According to lab measurements, VGaNi2 (Fm-3m, Z = 4, diffraction) has a cell volume of 195.7 Å³.
According to lab measurements, PtSn2 (C1, Fm-3m, Z = 4) has a cell volume of 266.2 Å³.
According to lab measurements, HfN (rocksalt, Fm-3m, Z = 4, diffraction) has a cell volume of 92.41 Å³.
According to lab measurements, Na2CuP (Cmcm, Z = 4, diffraction) has a cell volume of 320.7 Å³.
According to lab measurements, PtS2 (CdI2 type (C6), P-3m1, Z = 1) has a cell volume of 54.9 Å³.
In the laboratory, Ra(NO3)2 (Pa-3, Z = 4) shows a cell volume of 568.5 Å³.
According to lab measurements, Y4MnGa6Ge6 (Im-3m, 34 atoms per cell, 100 K, diffraction) has a cell volume of 627.8 Å³.
In the laboratory, ZrMo2O8 (Pmn21, Z = 2, diffraction) shows a cell volume of 393.1 Å³.